DFT results

| Formula | Space group | System | Functional | Average volume per atom [Å³ per atom] | expt. |
|---|---|---|---|---|---|
| hexagonal Re2Ti3Ge3 | P63/mcm | - | PBEsol | 15.2 | - |
| orthorhombic ZnSr2O3 | Immm | - | r2SCAN | 14.9 | - |
| rhombohedral GaNiSrBa | R3m | at 2 gigapascals | PBEsol | 29.7 | - |
| tetragonal ZnCuV3 | P4/nmm | - | r2SCAN | 13.3 | - |
| Mo3Si | I-42m | - | r2SCAN | 14.9 | Mo3Si (Pm-3n): volume 14.64 Å³/atom (diffraction) |
| Ba2Mg4InSn3 | P-4m2 | - | r2SCAN | 29.2 | - |
| tetragonal InCu2Y2 | P4/mbm | - | SG4 | 20.5 | - |
| trigonal AlIn5As2Sb4 | P3m1 | - | PBEsol | 31.5 | - |